DFT results

Within r²SCAN, Tl₂GeO₃ (space group P2₁/c) is found to have a ΔEf of -1.31 eV/atom.
Within r²SCAN+rVV10, AgPtCl₆ (space group C2/c) is found to have an EFG tensor eigenvalue Vzz for Ag of 13.1 ×10²¹ V/m² and a η of the EFG at Ag of 0.04.
Within HSE, CsOsH₂Br₈ (space group P-1) is found to have a calculated Eg^dir of 1.65 eV.
ZnCo₃Fe₈O₁₆ (space group P-4m2) was studied in r²SCAN+U, where its calculated Kane energy parameter of the lowest vertical band-to-band transition equals 0.12 eV, its calculated absorption onset relative to the band gap equals 1.27 eV, its double refraction for 589 nm light equals 0.001 and its RI at 589 nm equals 2.53.
Within r²SCAN, BaMgAlSi₂ (space group I-4m2) is found to have an EFG tensor eigenvalue Vzz for Si of -4.93 ×10²¹ V/m² and a η of the EFG at Si of 0.72.
In the lab, BaDy2CoO5 (Immm) shows a volume of 13.93 Å³/atom (diffraction). BaDy₂CoO₅ (space group Pnma) was studied in r²SCAN+U, where its volume equals 13.8 Å³/atom.
Ni₁₅PdGe₄ (space group P4/mmm) was studied in r²SCAN, where its EFG tensor eigenvalue Vzz for Pd equals -1.14 ×10²¹ V/m², its η of the EFG at Pd equals 0.00, its modulus of the palladium nuclear quadrupole coupling e²Qq/h equals 18.1 MHz and its highest-frequency Pd NQR line equals 5.44 MHz.
Within r²SCAN, CaIrPtGe₂ (space group P4/nmm) is found to have a shear modulus G of 48.6 GPa, a Young's modulus (Y) of 130 GPa, a ν of 0.34, a mass per unit volume of 10.4 g/cc, a bulk modulus under hydrostatic loading of 135 GPa and an A^U of 0.12.